Calculated properties

## ordered Mg$_{0.25}$Cd$_{0.75}$Se$_{0.25}$Te$_{0.75}$ in Pm, in the unit cell of MgCd$_{3}$STe$_{3}$
DFT-HSE06 results
computed smallest direct gap: 1.573 eV

## HfAl$_{2}$F$_{8}$ in C2/m
evGW0@r²SCAN results
computed smallest direct gap: 6.803 eV

## MgNb2O6 in C2/m
mBJ results
remark: doubtful: the cells may differ in a second way, such as a distortion that only some of them made, so their differences needn't come from the stated change
computed smallest direct gap: 4.652 eV
experiment: MgNb2O6 (Pbcn): optical gap 4.2 eV (single crystal, 15 K, optical absorption edge)

## CsSnGaF$_{6}$ in P1, -1.2% axial strain in the [001] direction
DFT-HSE06 results
remark: doubtful: this method may have relaxed the cell to another structure than the given one
computed smallest direct gap: 6.066 eV

## InS in Pnnm, (100) in-plane biaxial strain of +0.5%
DFT-PBEsol results
computed smallest direct gap: 1.427 eV
experiment: unstrained InS (orthorhombic, Pnnm): smallest direct gap 2.58 eV (single crystal, 10 K, optical absorption)

## Pb$_{2}$MgS$_{3}$ in Amm2
DFT-r2SCAN results
computed smallest direct gap: 1.232 eV

## SrBeSbH in P3m1
DFT-HSE06 results
computed smallest direct gap: 2.755 eV

## w-BN in P6$_{3}$mc, +2.4% axial strain in the [1$\bar{1}$00] direction
B3LYP results
computed smallest direct gap: 9.842 eV
experiment: BN (hexagonal (h-BN), P63/mmc): smallest direct gap 6.45 eV (film, doped, 300 K, photocurrent excitation spectroscopy)